Simulation summary

| formula | space group | theory | volume [Å³/atom] | lab value |
|---|---|---|---|---|
| CaMg2As2 | P-3m1 | PBEsol+D3(BJ) | 22.2 | volume = 23.26 Å³/atom (diffraction) |